Table 4. First ionization energy of some elements
Element	IE (eV)
Tc	7.12
Ru	7.36